crystal  space group  case  lab value  functional  remark  result
MoB2  P63/mmc  in the CrB2 lattice  -  DFT (PBEsol)  -  lowest zone-centre optic mode frequency (negative when imaginary) 137.7 1/cm
PtCuZn2  P4/mmm  -  -  r2SCAN meta-GGA  -  avg. Bader charge (Pt) -0.95 e; avg. Bader charge (Cu) 0.08 e; avg. Bader charge (Zn) 0.43 e
CaGa2As2  R-3m  (10-11) face, terminated by Ga over As  -  r2SCAN meta-GGA  -  depth of empty surface states below the conduction band minimum 0.25 eV; azimuthally averaged tensile surface stress 1.7 N/m
Cu2SiS3  Imm2  -  -  r2SCAN meta-GGA  signs depend on the cell's orientation  piezoelectric coefficient d15 3.8 pC/N; piezoelectric coefficient d24 1.6 pC/N; piezoelectric coefficient d31 2.6 pC/N; piezoelectric coefficient d32 0.7 pC/N; piezoelectric coefficient d33 -1.6 pC/N
Ba2Ir2In  C2/c  -  -  r2SCAN meta-GGA  -  lightness (L*) 75; colour parameter a* 1; yellowness (b*) 3; chroma (C*ab) 3
ScMg2TiCu4  P4/mmm  -  -  r2SCAN meta-GGA  -  Sc 3d projected DOS at the Fermi level (states/eV per Sc atom) 1.13; Ti 3d projected DOS at the Fermi level (states/eV per Ti atom) 1.97; Cu 3d projected DOS at the Fermi level (states/eV per Cu atom) 0.13
Rb2Cu2TiS4  P42/mcm  -  -  HSE06 hybrid DFT  -  enthalpy of formation -1.20 eV atom⁻¹
C0.87Si0.13 glass (2.571 g/cm3)  -  -  -  r2SCAN+rVV10  a learned potential made the glass; this method failed its lab check; its conductivities tend to be low  Allen–Feldman thermal conductivity κAF at room temperature 1.52 W/(m·K); heat diffusivity at room temperature 0.798 mm²/s
Co2NiAl4  R-3m  -  -  r2SCAN meta-GGA  -  dip position in the reflection spectrum 400 nm; reflectance at the dip minimum 31 %
orthorhombic GeS  Pnma  -  electronic permittivity = 14.8 (along c)  RPBE  it relaxed far from the starting structure  optical dielectric constant 5.04
Tl2Mg2S3  R-3m  -  -  r2SCAN meta-GGA  -  bulk modulus B0 25 GPa
CoNi4Zn5  P4/mmm  -  -  r2SCAN meta-GGA  -  lightness (L*) 79; colour parameter a* 1; yellowness (b*) 12; chroma (C*ab) 12
SrSn3Se4  Pm  -  -  HSE06 + SOC  -  intrinsic Seebeck coefficient along the direction of highest electrical conductivity at 600 K 64 μV/K; intrinsic Seebeck coefficient along the direction of highest electrical conductivity at 900 K 33 μV/K; intrinsic thermopower along the second most conductive direction at 600 K 82 μV/K; 600 K undoped thermopower along the axis of third-highest σ -715 μV/K; 900 K undoped thermopower along the axis of third-highest σ -490 μV/K
CsTh2(PO4)3  C2/c  -  -  r2SCAN meta-GGA  -  effective mass of electrons 30.00 m₀
RbPbTiCl6  P1  -  -  r2SCAN+U+rVV10  -  effective mass of electrons 10.00 m₀
KFeO2  Pbca  -  -  r2SCAN+U  -  shear modulus 26 GPa; modulus of elasticity 69 GPa
Cs2NbI2Br4  I4/mmm  -  -  r2SCAN+rVV10  -  vibrational free energy at 50 K 14 meV atom⁻¹; vibrational free energy at 100 K 3 meV atom⁻¹; vibrational free energy at 200 K -33 meV atom⁻¹; vibrational free energy at 298 K -81 meV atom⁻¹; vibrational free energy at 600 K -273 meV atom⁻¹; vibrational free energy at 1000 K -587 meV atom⁻¹
K2IrH2F8  P21/c  -  -  r2SCAN meta-GGA  -  magnitude of the H quadrupole coupling constant 0.192 MHz; highest NQR transition frequency for H 0.145 MHz
Cs2CuNiCl6  I4/mmm  -  -  r2SCAN+U+rVV10  -  mean Bader atomic volume of cesium 32.8 Å³; mean Bader atomic volume of copper 11.6 Å³; mean Bader atomic volume of nickel 10.7 Å³; mean Bader atomic volume of chlorine 26.5 Å³
Sc2PtIn  P4/mmm  -  -  r2SCAN meta-GGA  -  EFG tensor eigenvalue Vzz for Sc 0.93 ×10²¹ V/m²; EFG asymmetry (Sc) 0.00; magnitude of the Sc quadrupole coupling constant 4.97 MHz; highest NQR transition frequency for Sc 1.07 MHz; EFG tensor eigenvalue Vzz for In -6.06 ×10²¹ V/m²; EFG asymmetry (In) 0.00
Cs2HfO3  Cmcm  -  -  r2SCAN meta-GGA  -  formation energy relative to the convex hull 0.0 meV atom⁻¹; E_coh 5.40 eV atom⁻¹; crystal density 6.33 g/cm^3; SOC-corrected formation energy -2.696 eV atom⁻¹
B8 BaO  -  at p = 8 GPa  -  rigid-ion Morse (force field)  -  cell volume per atom 18.7 Å3/atom
La3Ag3Ga  C2/m  -  -  r2SCAN meta-GGA  -  La 5d projected DOS at the Fermi level (states/eV per La atom) 1.15; La 4f projected DOS at the Fermi level (states/eV per La atom) 0.13; Ag 4d projected DOS at the Fermi level (states/eV per Ag atom) 0.058; Ga 4s projected DOS at the Fermi level (states/eV per Ga atom) 0.032; Ga 4p projected DOS at the Fermi level (states/eV per Ga atom) 1.14
non-crystalline Si20Ta25Zr55  -  -  -  r2SCAN meta-GGA  a learned potential made the glass; this method failed its lab check  total thermal conductivity at 100 K 1.73 W/(m·K); total thermal conductivity at 150 K 2.46 W/(m·K); total thermal conductivity at 200 K 3.17 W/(m·K); total thermal conductivity at 250 K 3.87 W/(m·K); total thermal conductivity at 400 K 6.02 W/(m·K); total thermal conductivity at 500 K 7.47 W/(m·K)
PuTe2  P4/nmm  -  -  r2SCAN+rVV10  -  N(EF) including spin-orbit coupling 0.95 per eV per atom
BC8 Si  -  hole-type charge carriers  -  r2SCAN + SOC  The undoped crystal's own electrons and holes change the coefficient by 10 μV/K or more up to 10²⁰ per cm³ at 300 K, up to 10²⁰ at 600 K and up to 10²⁰ at 900 K, and the second set's often at heavier doping and lower temperature too. Those values, of which some even have their sign reversed, hang on the overlap, and on giving electrons and holes the same relaxation time. r2SCAN can close a real gap. HSE06 gives these bands no gap  thermoelectric power at room temperature and a carrier density of 1e+18 cm⁻³ -20 μV/K; thermoelectric power at room temperature and a carrier density of 1e+19 cm⁻³ -16 μV/K; thermoelectric power at room temperature and a carrier density of 1e+20 cm⁻³ 50 μV/K; thermoelectric power at room temperature and a carrier density of 1e+21 cm⁻³ 29 μV/K
Hg3GeS2F6  P-3m1  -  -  r2SCAN+rVV10  -  avg. Bader charge (Hg) 0.78 e; avg. Bader charge (Ge) 2.80 e; avg. Bader charge (S) -0.29 e; avg. Bader charge (F) -0.76 e
RuTeF  P3m1  -  -  DFT-LDA  -  total magnetic moment per atom 0.33 μB per atom
SrCuSb  P63/mmc  -  -  r2SCAN + SOC  The undoped crystal's own electrons and holes change the coefficient by 10 μV/K or more up to 10¹⁹ per cm³ at 300 K, up to 10¹⁹ at 600 K and up to 10²⁰ at 900 K, and the second set's often at heavier doping and lower temperature too. Those values hang on the overlap, and on giving electrons and holes the same relaxation time. r2SCAN can close a real gap. HSE06 gives these bands a gap of 0.23 eV  intrinsic S at 900 K 16 μV/K
Y6Fe2Sb  Immm  -  -  r2SCAN meta-GGA  -  ρλ product along the least favorable axis 78.7 ×10⁻¹⁶ Ω m²; spin polarisation of the current 1 %
C13H9CuN3O3S2  P-1  -  -  r2SCAN+rVV10  -  Cu atomic magnetic moment μ(Cu) 0.65 μB
Tl2Ca4O6(CO3)  Imm2  -  -  r2SCAN meta-GGA  -  b-axis electron effective mass 0.52 m₀; electron mass parallel to the a-axis 0.64 m₀; me* along c 0.66 m₀